According to r2SCAN+U, monoclinic Ag3Ni2PtO6 in C2/m, no. 12 has a magnetisation of 0.24 T and a spin polarisation at Fermi level of 100 %.
At the DFT (r2SCAN) level, monoclinic Y3Co2Sn4 in C2/m, no. 12 (remark: metallic, and in good metals electrons carry most of the heat) shows a bulk over shear modulus of 1.74, a longitudinal sound speed of 4.42 km/s, a transverse sound speed of 2.52 km/s, a mean sound speed of 2.80 km/s, a Debye temperature of 294 K and a minimum lattice thermal conductivity of 0.65 W/(m K).
According to r2SCAN+rVV10, tetragonal CdSiN2 in I-42d, no. 122 has a shear modulus of 96 GPa and a Young's modulus of 247 GPa.
According to r2SCAN+rVV10, monoclinic TlInO2(OH)2 in Pm, no. 6 has a density of 7.60 g/cm³, an energy above competing phases of 8 meV/atom and a cohesive energy of 3.91 eV/atom.
According to DFT (LDA), InGaB2As3Sb in Cm has an energy of formation of 0.13 eV/atom.
According to DFT (r2SCAN), La2MnPd3As4 in P-4m2 has a resistivity times mean free path along worst axis of 58.2 ×10⁻¹⁶ Ω m².
At the r2SCAN+rVV10 level, tetragonal praseodymium arsenide in P4/mmm, no. 123 shows a resistivity times mean free path along worst axis of 49.3 ×10⁻¹⁶ Ω m².
At the r2SCAN+U+rVV10 level, monoclinic NaNiAl3Cl12 in P21/c, no. 14 shows an electrons per atom (filled shells, Ni 3d) of 8.3, a band centre from the valence band top (filled shells, Ni 3d) of -2.91 eV, an electrons per atom (filled shells, Al 3p) of 1.5, an electrons per atom (filled shells, Cl 3p) of 5.5 and a band centre from the valence band top (filled shells, Cl 3p) of -1.55 eV.
At the r2SCAN with HSE06 band edges level, O vacancy in P2Te2O9 in Cc (site 4a at 0.07 0.09 0.17) shows a transition level above valence band (+2/0) of 2.78 eV, a transition level below conduction band (+2/0) of 2.29 eV, a transition level above valence band (0/-1) of 3.97 eV, a transition level below conduction band (0/-1) of 1.10 eV, a transition level above valence band (-1/-2) of 4.03 eV and a transition level below conduction band (-1/-2) of 1.04 eV.
At the DFT (r2SCAN) level, the 99Ru Mössbauer spectrum of tetragonal Hf4Ru12C3 in P4/mmm, no. 123 shows a mean isomer shift against Ru metal of -0.19 mm/s.
At the r2SCAN+rVV10 level, C9H5N3S in P-1 shows an elastic constant (C45) of 3.5 GPa, an elastic constant (C46) of 3.1 GPa and an elastic constant (C56) of 2.5 GPa.
At the r2SCAN+U level, trigonal Mn3B7O13F boracite shows a highest phonon frequency of 1414 cm-1, a highest longitudinal phonon frequency at gamma of 1414 cm-1, a mean phonon frequency of 613 cm-1, a Debye temperature of the mean phonon frequency of 1176 K, a widest phonon gap of 170 cm-1 and a zero point energy of 114.0 meV/atom.
According to DFT (r2SCAN), hexagonal SmCuCd in P-62m, no. 189 has a wavelength (dip in reflectance) of 700 nm and a reflectance (dip in reflectance) of 49 %.
According to DFT (r2SCAN), tetragonal Mg2CdZnS4 in I-42m, no. 121 has a refractive indices for light polarised (across c) of 2.142 and a refractive indices for light polarised (along c) of 2.110.
According to r2SCAN+rVV10, monoclinic C12H17NS in P21, no. 4 has an electron mass (along b) of 6.0 m_e, an electron mass (at 6° from the normal to the bc plane) of 9.3 m_e and an electron mass (at 6° from c) of 15 m_e.
According to DFT (r2SCAN), monoclinic strontium metatantalate in C2/m, no. 12 (600 K) has a median free path (heat carriers) of 15 nm, a median speed (heat carriers) of 2.5 km/s and a median lifetime (heat carriers) of 5.6 ps.
At the r2SCAN+rVV10 level, orthorhombic PbSnTe2 in Pmc21, no. 26 shows a volume of 33.0 Å³/atom.
At the DFT (r2SCAN) level, AlB2-type lutetium diboride in P6/mmm, no. 191 shows a volume of 11.1 Å³/atom. Measurements on it find a volume of 11.26 Å³/atom (diffraction).
At the DFT (r2SCAN) level, cubic La4Os6O19 in I23, no. 197 shows a log moment slope with log volume of -0.42 and a hydrostatic bulk modulus of 144 GPa.
According to DFT-PBEsol, Sc5Cr in Cmmm (remark: not the ground state) has a net moment of 0.52 μB/atom.
According to r2SCAN+rVV10 shifted to the HSE06 gap, rhombohedral NaAcTe2 in R-3m, no. 166 has a theoretical onset above band gap of 0.68 eV, an onset of direct absorption at 10 per μm of 3.04 eV, a direct absorption at 589 nm of 0.00 per μm and an efficiency of an ideal solar cell 0.5 μm thick by direct absorption of 4.0 %.
At the r2SCAN+rVV10 level, trigonal InSb2Se3 in P-3m1, no. 164 shows a theoretical band gap with spin-orbit coupling of 0.07 eV.
At the DFT (r2SCAN) level, tetragonal tantalum phosphide in I41md, no. 109 (+2% uniaxial deformation along [001], cell otherwise fixed) shows an energy relative to the unstrained cell of 5.750 meV/atom and a uniaxial stress, positive in tension of 5.925 GPa.
At the PET-OMat-S (machine-learned potential) level, rhombohedral Sc2In2YN5 in R3m, no. 160 shows a lowest optical phonon at the zone centre (negative if imaginary) of 75.82 cm⁻¹.